Simulation summary

orthorhombic ordered Sr0.5Ca1.5Ge (space group Pmc2_1), Sr vacancy, under the most favorable growth conditions for the defect by r2SCAN with HSE06 band edges (remark: further charges may be stable) → formation energy for EF in the middle of the band gap 1.47 eV
rhombohedral Tl3Np3ZrS8 (space group R-3m) by r2SCAN+rVV10 → size of the spin moment per neptunium atom with spin-orbit interaction included 3.42 μB, net spin magnetic moment including spin–orbit interaction 11.58 μB per formula unit
monoclinic Sr2ScRuO6 (space group C2/m) by r2SCAN meta-GGA (remark: without LO-TO splitting) → highest-frequency Γ mode without LO–TO splitting 800 cm-1
Ag2WSe4, Ta-for-W substitution in a sheet, substituted fraction x = 1/4 by BEEF-vdW → work function φ 5.74 eV
tetragonal Mg4PdIn (space group I4/mcm) by r2SCAN meta-GGA → average atomic basin volume of magnesium from Bader analysis 10.5 Å^3, average atomic basin volume of palladium from Bader analysis 43.0 Å^3, average atomic basin volume of indium from Bader analysis 43.0 Å^3
In2NpBr4F2 (space group C2/m) by r2SCAN+rVV10 → per-atom electron population of the occupied Np(5f) states 3.8, normalized first moment of the occupied Np 5f projected density of states about the VBM -0.99 eV, per-atom electron population of the occupied Br(4p) states 5.3, normalized first moment of the occupied Br 4p projected density of states about the VBM -2.24 eV, per-atom electron population of the occupied F(2p) states 5.4, normalized first moment of the occupied F 2p projected density of states about the VBM -4.79 eV
alpha-SnSe (space group Pnma), Br-for-Se substitution, under the most favorable growth conditions for the defect by r2SCAN+rVV10 with HSE06 band edges (remark: further charges may be stable) → charge-state +1 formation energy (EF at the VB maximum) -0.28 eV, charge-state 0 formation energy (EF at the VB maximum) 0.76 eV
triclinic C2H5N3NaO4PS (space group P-1) by r2SCAN+rVV10 → per-atom electron population of the occupied C(2p) states 1.6, normalized first moment of the occupied C 2p projected density of states about the VBM -7.00 eV, per-atom electron population of the occupied P(3p) states 1.6, normalized first moment of the occupied P 3p projected density of states about the VBM -6.36 eV, per-atom electron population of the occupied O(2p) states 4.8, normalized first moment of the occupied O 2p projected density of states about the VBM -3.77 eV
tetragonal BaZn2GeAs (space group I4mm) by SevenNet-0 (machine-learned potential) (remark: without LO-TO splitting) → highest-frequency Γ mode without LO–TO splitting 169 cm-1
Ba2SiO4 (space group I4/mmm) by r2SCAN0 → volume 13.7 Å3/atom [experiment: Ba2SiO4 (Pnma): volume 15.84 Å³/atom (diffraction)]
tetragonal BaMg2ZnIn (space group I4mm) by r2SCAN meta-GGA → ρ × λ (worst axis) 17.8 ×10⁻¹⁶ Ω m²
B32 LiGa by r2SCAN meta-GGA (remark: Its bands change steeply within kT of the Fermi level, as in a semimetal, so the values depend strongly on where the functional puts the bands' edges) → TCR at 300 K 0.36 % per K, specific electrical resistance at 77 K 6.0 μΩ·cm, resistivity of a 8 nm nanowire along the most favorable of the three axes at 300 K 180 μΩ·cm, current-weighted average electron MFP ⟨ℓ⟩ at 300 K 51 nm, Drude lifetime τD at T = 300 K 33 fs, electronic thermal conductivity from the Wiedemann–Franz law at 300 K 20 W m⁻¹ K⁻¹
monoclinic K2BaPuO4 (space group P2/m) by r2SCAN meta-GGA → magnetization M 0.00 μB per atom
tetragonal KPrTe4 (space group P4/nbm) by r2SCAN+rVV10 → ΔE(VB1–VB2) 0.68 eV
Sc3IrGa3Si2 (space group P-62m) by r2SCAN meta-GGA → G-modulus 78.9 GPa, E-modulus 194 GPa, lateral contraction ratio ν 0.23, D_calc 6.47 g cm⁻³, bulk modulus (K) 119 GPa, A^U 0.17
tetragonal MgFe2Rh4Al (space group P4/mmm) by r2SCAN meta-GGA → theoretical Eg 0.00 eV
Cmc21 SrBi2Ta2O9(100) on Cmc21 Ca3Ti2O7(100) by r2SCAN+rVV10 → work of separation per unit area 1.75 J/m2, shortest nearest-neighbour distance across the interface 2.28 angstrom, interface dipole potential 3.04 eV
tetragonal Fe6Co4PdNi (space group P4mm) by DFT (PBEsol) → c13 204.3 GPa, c33 237.0 GPa, c44 129.3 GPa, maximum spin magnetic moment on a single atom 2.855 μB, Poisson's ratio from the Hill-averaged bulk and shear moduli 0.356
tetragonal B4CO4 (110) (space group I-4), thickness t = 12.1 Å by DFT-LDA → surface IP 7.20 eV
monoclinic CaMo3O6 (space group Cm) by r2SCAN meta-GGA → volume 12.8 Å3/atom
tetragonal Ru2AuZn9 (space group P4/mmm) by r2SCAN meta-GGA → ratio of absorption cross-section to particle volume for a small sphere suspended in water at wavelengths of 400 to 700 nm 16 μm²/μm³, ratio of absorption cross-section to particle volume for a small sphere suspended in water at wavelengths of 700 to 1350 nm 4.3 μm²/μm³
hexagonal Ti5ZnAl3 (space group P6_3/mcm) by r2SCAN meta-GGA → maximum sphere-projected spin moment 0.39 μB
Hf3GeO (space group Cmcm) by mBEEF (remark: doubtful: it includes the strain energy of another functional's geometry) → formation enthalpy -1.43 eV atom⁻¹
hexagonal SnMg2F6 (space group P-62m), uniaxial strain ε = +1% along [0001] by PBE0@PBE → theoretical Eg 5.98 eV
tetragonal HfNi3Pt4 (space group I4/mmm) by r2SCAN meta-GGA → EFG asymmetry parameter η at the Hf site 0.00
orthorhombic Ba2ReO5 (space group Pnma) by HSE06 hybrid DFT → highest Re on-site moment magnitude within atom-centered spheres 0.37 μB
monoclinic Cs3AlGe2O7 (061) (space group C2/c), terminated by a half layer of O over AlO (out of CsAlGe2O2), Cs, CsGe2O (out of CsAlGe2O2), a half layer of O and CsO by r2SCAN meta-GGA → position of filled surface states above the valence band edge 0.74 eV, unoccupied surface-state position below the conduction band edge 0.17 eV, isotropic surface stress f (tensile positive) 0.1 N/m
Ba2HfSnO6 (space group Fm-3m) by r2SCAN meta-GGA → stiffness coefficient c11 309 GPa, stiffness coefficient c12 94.6 GPa, stiffness coefficient c44 101 GPa
urea (CH4N2O) (space group P-42_1m), P = 6 GPa by HISS → theoretical Eg 7.76 eV [experiment: CH4N2O (P-421m) at ambient pressure: optical gap 6.18 eV (optical data)]
trigonal YAgSe2 (space group P-3m1) by r2SCAN meta-GGA → bulk modulus divided by modulus of rigidity 3.50, longitudinal acoustic velocity 3.71 km s⁻¹, vt 1.69 km s⁻¹, Debye velocity 1.90 km s⁻¹, θ_Debye 196 K, theoretical minimum κL 0.47 W m⁻¹ K⁻¹
tetragonal ZrCuGeSi (space group P4/nmm) by a learned potential, harmonic, on a structure that the potential relaxed and DFT didn't → lowest zone-center optical phonon frequency (MLIP, imaginary shown as negative) 105 cm-1, ML-potential frequency of the top Gamma-point phonon excluding the LO shift 351 cm-1, phonon ω_min over cell-doubling q (ML potential, < 0 if imaginary) 69 cm-1, imaginary soft-mode frequency from an ML potential (most negative value, 0 if none) 0 cm-1, maximum phonon frequency (machine-learning potential) 369 cm-1, mean phonon frequency ⟨ω⟩ (MLIP) 202 cm-1
orthorhombic Y3CrSe6 (space group Pnnm) by r2SCAN meta-GGA → effective mass of electrons 0.45 m0